DFT results

* alpha-sodium manganese dioxide: r2SCAN+U+rVV10 formation enthalpy -2.0 eV per atom
* Rb2Cu3PdF12 (R-3m): r2SCAN+U cell volume per atom 16 A^3/atom
* orthorhombic Cs₂MgTe₂ (Ibam): r2SCAN+rVV10 electron m* (∥ c) 0.25 m_0, a-axis electron effective mass 0.26 m_0, electron effective mass along the b axis 0.28 m_0
* monoclinic Ag₂Ba₃Si₄ (C2/m): r²SCAN cell volume per atom 27 A^3/atom
* tetragonal FePtRh (P4/nmm): PBEsol+SOC density of states within about 0.2 eV of the Fermi energy 1.094 states/eV per atom, maximum spin magnetic moment on a single atom 2.639 μB, maximum absolute local orbital moment 0.059 μB
* CaPd4Ge2 (P42/mnm): r²SCAN formation enthalpy -0.7 eV per atom
* orthorhombic O₄S₃Y₄ (Amm2), evaluated at temperature T = 300 K: r²SCAN median free path of the heat carriers 21 nm, median speed of heat-carrying phonons 3.1 km s⁻¹, median relaxation time τ of the heat carriers 7.0 ps
* Mg2CdZnSe4 (Amm2): PET-MAD-S 1.6 (machine-learned potential) cell volume per atom 26 A^3/atom
* monoclinic ScVO₄ (scandium vanadate) (P2/c): r2SCAN+rVV10 theoretical VBM–CBM gap 2.2 eV [experiment: ScVO4 (I41/amd): optical gap = 3.49 eV (77 K, lowest band of the luminescence excitation spectrum)]
* RuPS (P21/c), S vacancy: r2SCAN with HSE06 band edges (1+/2+) double donor level above the valence band 0.42 eV, (1+/2+) double donor level below the conduction band 0.82 eV, (0/1+) donor level above the valence band 0.69 eV, donor ionization energy (0/1+) 0.54 eV, acceptor ionization energy (1-/0) 0.95 eV, (1-/0) acceptor level below the conduction band 0.29 eV
* monoclinic CeNb₂Sb₄ (P2₁/m): r2SCAN+rVV10 formation enthalpy -0.5 eV per atom
* orthorhombic Cu₂Mg₆Pd (Immm): r²SCAN C_abs/V of a small sphere in water (400–700 nm) 15 μm²/μm³, C_abs/V of a small sphere in water (700–1350 nm) 2.3 μm²/μm³
* GaAs/InAlP (56.25% In) heterojunction on a (110) GaAs substrate: HSE06 + SOC barrier height for holes going from GaAs to In₀.₅₆₂₅Al₀.₄₃₇₅P 0.669 eV, theoretical energy gap of GaAs 1.304 eV, theoretical energy gap of In₀.₅₆₂₅Al₀.₄₃₇₅P 2.103 eV
* rhombohedral PaCmO₄ (R3̄m): r2SCAN shifted to the HSE06 gap ordinary-ray index of refraction at a wavelength of 589 nm 2.21, c-axis refractive index at 589 nm 2.28
* orthorhombic NbPd₂Rh₂ (Cmcm): r²SCAN plasma frequency 3.18 eV, Fermi-surface rms average of v_F 2.86 ×10⁵ m/s, resistivity–mean free path product (ρλ) 16.8 ×10⁻¹⁶ Ω m², minimum unscreened plasma frequency 2.75 eV, largest intraband plasma frequency 3.53 eV, resistivity–mean free path product along the best axis 13.0 ×10⁻¹⁶ Ω m²
* Sc4AgAu2Zn (R-3m): r²SCAN interband contribution to ε_2 at 0.5 eV 74, interband contribution to ε_2 at 0.75 eV 24, interband contribution to ε_2 at 1 eV 11, interband contribution to ε_2 at 1.25 eV 8.8, interband contribution to ε_2 at 1.5 eV 8.4, interband contribution to ε_2 at 2 eV 7.2
* orthorhombic CoMg₂O₈V₂ (Cmce): r2SCAN+U shear modulus 67 GPa, modulus of elasticity in tension 171 GPa
* orthorhombic MgAl₂O₄ (magnesium aluminate) (Cmcm): r²SCAN slope of ω(P) for the highest-energy phonon 4.6 cm-1/GPa, Grüneisen parameter γ_i of the highest-wavenumber mode 1.24, minimum mode Grüneisen parameter γ_min (ω ≥ 50 cm-1) 0.89, volumetric elastic modulus 218 GPa [experiment: bulk modulus = 204 GPa (powder, X-ray diffraction in a helium-loaded diamond anvil cell)]
* tetragonal Re₄Ti₅W (P4/mmm), at 4 gigapascals: MACE-MPA-0 (machine-learned potential) cell volume per atom 15 A^3/atom
* BaCo4Sn6 (I-42m): r²SCAN ρλ figure of merit along the worst transport axis 41.0 ×10⁻¹⁶ Ω m², current spin polarisation P 100 %
* C32H40Cl4N2Pd (P-1): r2SCAN+rVV10 formation energy relative to the convex hull 140 meV/atom, crystal binding energy relative to isolated atoms 4.68 eV per atom, D_calc 1.55 g cm⁻³
* triclinic C₂₆H₁₈Se₂ (P1̄), at 2 gigapascals: rVV10 (remark: doubtful: two programs disagree under rVV10) electron effective mass 4.89 m_0
* cubic FeLiSiV (F4̄3m): r²SCAN d_NN(Li–Si) 2.42 Å, d_NN(Li–V) 2.42 Å, d_NN(V–Fe) 2.42 Å
* ZrRu6P4 (P-6m2): r²SCAN 4d-projected local density of states at the Fermi level per eV per zirconium atom 0.18, 4d-projected local density of states at the Fermi level per eV per ruthenium atom 0.51, 3p-projected local density of states at the Fermi level per eV per phosphorus atom 0.11
* tetragonal IrLaPRhSn (P4/nmm): r²SCAN ρλ figure of merit along the worst transport axis 33.0 ×10⁻¹⁶ Ω m²
* LaTe2O5Br (I4/mmm): r2SCAN+rVV10 electron effective mass 0.62 m_0
* trigonal SSe₇Sn₃Ti (P3m1), under biaxial strain of -0.75% in the (0001) plane: rVV10 cell volume per atom 25 A^3/atom
* ScGa7N8 (Cm), electrons: r2SCAN + SOC thermoelectric power at 900 K and a carrier density of 1e+18 cm⁻³ -438 uV/K, thermoelectric power at 900 K and a carrier density of 1e+19 cm⁻³ -245 uV/K, thermoelectric power at 900 K and a carrier density of 1e+20 cm⁻³ -91 uV/K
* monoclinic CdSO₄·H₂O (P2₁/c), native Cd interstitial (Cdᵢ): r2SCAN with HSE06 band edges (0/2+) transition level above the valence band 4.04 eV, (0/2+) transition level below the conduction band 1.58 eV, acceptor ionization energy (1-/0) 4.67 eV, (1-/0) acceptor level below the conduction band 0.96 eV, (2-/1-) double acceptor level above the valence band 4.90 eV, (2-/1-) double acceptor level below the conduction band 0.72 eV
* tetragonal CoLi₂O₄Sr (I4̄2m): r2SCAN+U formation energy relative to the convex hull 38 meV/atom, D_calc 3.97 g cm⁻³
* orthorhombic ordered GeTe₀.₈S₀.₂ (Imm2): r2SCAN+rVV10 a-axis electron effective mass 0.30 m_0, electron effective mass along the b axis 0.44 m_0, electron m* (∥ c) 0.45 m_0
* triclinic C₁₅H₉BF₂O₃ (P1̄): r2SCAN+rVV10 electron effective mass 7.60 m_0